compound; symmetry; experiment; theory; orientation-averaged shear modulus G [GPa]; Young's modulus (isotropic average) [GPa]; ν_iso; C11 [GPa]; C12 [GPa]; C13 [GPa]
H-phase Ti2AlN; -; shear modulus = 112 GPa (ultrasonic pulse echo), Young's modulus = 286 GPa (MAX phase, hexagonal), Poisson's ratio = 0.18 (MAX phase, hexagonal); vdW-DF-cx; 124; 296; 0.199; 326; 72.3; 95.4
Ti2CS MAX phase; -; shear modulus = 129 GPa (polycrystal, sound velocity), Young's modulus = 290 GPa (211 MAX phase), Poisson's ratio = 0.16 (211 MAX phase); BEEF-vdW; 132; 318; 0.200; 326; 93.5; 99.3
cubic SrTiO3; Pm-3m; shear modulus = 116.8 GPa, Young's modulus = 285 GPa, Poisson's ratio = 0.23, C11 = 315 GPa (cubic perovskite, single crystal, 300 K, resonant ultrasound spectroscopy), C12 = 103 GPa (cubic perovskite); r2SCAN+D4; 124; 307; 0.233; 359; 108; 108
ilmenite ferrous titanate; R-3, #148; -; RPBE; 55.9; 149; 0.335; 269; 136; 91.6